Calculated properties

* Cu(111) on ThO2(110) (fluorite structure): r²SCAN+rVV10 with HSE06 band edges φBn 3.21 eV
* Na2Ag2Br3I in No. 123: PBEsol E_form -0.95 eV/atom
* CaHOF in Pmn21, (100) surface, 5.3 Å film: PET-OMAD-S (machine-learned potential) surface energy γ 0.86 J/m2
* Co3In2O8 in No. 12: r²SCAN+U magnetization M 0.08 Bohr magnetons per atom
* C14H22Cd2N6O12 in No. 2: r²SCAN+rVV10 C11 41.5 GPa, C12 12.0 GPa, C13 17.3 GPa, C22 43.9 GPa, C23 12.7 GPa, C33 34.9 GPa
* TaRh5 in No. 65: PET-OMat-S (machine-learned potential) E_form -0.38 eV/atom
* TiIrSi in Pnma, (100) surface, ending in Ti over Ir: r²SCAN tensile surface stress τ averaged over in-plane directions -2.6 N/m
* zircon-type LuVO4 in I41/amd: r²SCAN r²SCAN energy gap without spin-orbit interaction 3.32 eV [measured: optical gap = 3.76 eV (at an unstated temperature, by optical absorption, on a single crystal)]
* xenon(IV) fluoride in No. 87, at 4 gigapascals: HLE17 directionally averaged hole effective mass (harmonic mean) 2.759 m_0
* MoCr2Si in Ama2: r²SCAN number of 4d electrons per molybdenum atom in filled states 5.4, centre of gravity of the occupied Mo 4d states with respect to the Fermi energy -3.16 eV, number of 3d electrons per chromium atom in filled states 5.2, centre of gravity of the occupied Cr 3d states with respect to the Fermi energy -2.42 eV, number of 3p electrons per silicon atom in filled states 2.9, centre of gravity of the occupied Si 3p states with respect to the Fermi energy -4.39 eV
* Ba2ZrTiO6 in No. 225, interstitial H atom (H_i): r²SCAN with HSE06 band edges (remark: further charges may be stable) (1+/0) donor level above the valence band 3.70 eV, (1+/0) donor level below the conduction band 0.16 eV
* YCu3S3 in P-31m: r²SCAN mean force-constant self-term for Y 128 N/m, mean force-constant self-term for Cu 50 N/m, mean force-constant self-term for S 133 N/m
* C15H9BrCl2O in No. 2: r²SCAN+rVV10 C45 1.4 GPa, C46 -1.0 GPa, C56 -1.8 GPa
* CdCuOS in No. 129: r²SCAN E_form -0.60 eV/atom
* ordered In0.75Ga0.25N in No. 121, biaxial ε∥ = +2%, (001) plane: PET-MAD-S 1.6 (machine-learned potential) cell volume per atom 14.6 Å^3/atom
* amorphous Al0.6Y0.4O1.5: r²SCAN+rVV10 (remark: a learned potential made the glass) ion-clamped dielectric constant 3.24, static dielectric constant ε0 12.6
* Sr2Pb4TeSe5 in No. 12: HSE06 cell volume per atom 30.9 Å^3/atom
* Ba2Au7As in No. 115: r²SCAN product of resistivity and electron mean free path along the least favourable axis 55.6 ×10⁻¹⁶ Ω m²
* chalcopyrite CuBSe2, vacancy on the Se sublattice (VSe), under the most favorable growth conditions for the defect: r²SCAN with HSE06 band edges (remark: further charges may be stable) E_form (EF at midgap) 1.99 eV
* C4H6N2O6 in No. 2: r²SCAN+rVV10 C24 -15.1 GPa, C25 0.1 GPa, C26 -3.5 GPa, C34 -5.8 GPa, C35 -1.6 GPa, C36 -2.8 GPa
* TeSe5 in C2, electrons: HSE06 + SOC thermoelectric power at 300 K and a carrier density of 1e+18 cm⁻³ -360 μV/K, thermoelectric power at 300 K and a carrier density of 1e+19 cm⁻³ -177 μV/K, thermoelectric power at 300 K and a carrier density of 1e+20 cm⁻³ -68 μV/K, thermoelectric power at 300 K and a carrier density of 1e+21 cm⁻³ -45 μV/K
* ScNi2Sn in P63/mmc: r²SCAN absolute value of eQV_zz/h at the nickel nucleus 6.71 MHz, frequency of the uppermost Ni NQR line 3.36 MHz, EFG tensor eigenvalue Vzz for Sn -11.6 ×10²¹ V/m², ηQ(Sn) 0.00
* Ba3Sr3Ag2Zn in Amm2: r²SCAN cell volume per atom 40.2 Å^3/atom
* ordered Sb2Se1.5S1.5 in No. 26: r²SCAN+rVV10 magnetization M 0.00 Bohr magnetons per atom